rhombohedral yttrium oxychloride | an estimate of Ce³⁺'s light (r²SCAN+U ΔSCF and a learned potential's force constants) | estimated Stokes shift of Ce³⁺: 0.34 eV | estimated width of each of Ce³⁺'s two emission bands at 300 K: 238 meV
ScGdRb2O4 [P2/m, monoclinic] | an estimate of Ce³⁺'s light (r²SCAN+U ΔSCF and a learned potential's force constants) | estimated Stokes shift of Ce³⁺: 0.31 eV | estimated width of each of Ce³⁺'s two emission bands at 300 K: 246 meV